First-principles data

crystal  symmetry  case  method  result  expt.
Sr₂OTe  P4/nmm, tetragonal  -  G0W0+BSE  index of refraction n at a wavelength of 589 nm accounting for electron-hole attraction 2.344  -
Ga₄IrY  Cmcm, orthorhombic  -  r²SCAN  principal component of the electric field gradient at the yttrium site 5.55 ×10²¹ V/m²; Y quadrupolar asymmetry parameter η_Q 0.38  -
Ga₂InSb₃  Cc, monoclinic  point defect V_In, Δμ at the growth limit of lowest defect ΔH_f  r2SCAN+rVV10 with HSE06 band edges  energy of formation for net charge 0 with the electron chemical potential at the VBM 2.22 eV; energy of formation for net charge -1 with the electron chemical potential at the VBM 2.41 eV; energy of formation for net charge -3 with the electron chemical potential at the VBM 3.02 eV  -
Ca2CuO3  Immm  -  AM05  rigidity modulus μ of the isotropic aggregate 66.1 GPa; Young's modulus (isotropic average) 167 GPa; Poisson coefficient ν in the isotropic approximation 0.265; C11 180 GPa; C12 32.8 GPa; C13 49.3 GPa  -
BiHfTaO6  P-31c  -  r²SCAN  mean net atomic charge of Bi from Bader analysis 2.11 e; mean net atomic charge of Hf from Bader analysis 2.69 e; mean net atomic charge of Ta from Bader analysis 3.00 e; mean net atomic charge of O from Bader analysis -1.30 e  -
bismuth chromite  C2/c, monoclinic  -  r2SCAN+U  density ρ 8.61 g/cm^3; formation energy ΔE_cp relative to the most competing phases 20 meV per atom  density = 8.715 g/cm³ (perovskite, from unit-cell volume)
Co₂FeCr  P4/mmm, tetragonal  -  r²SCAN  ε_1 at 633 nm 3.8; imaginary part of the dielectric constant at a wavelength of 633 nm 40  -
tetrataenite (FeNi)  -  uniaxially strained by -3% along [100]  MACE-MPA-0 (machine-learned potential)  average volume per atom 11.2 Å^3/atom  unstrained FeNi (P4/mmm): volume = 11.49 Å³/atom (diffraction)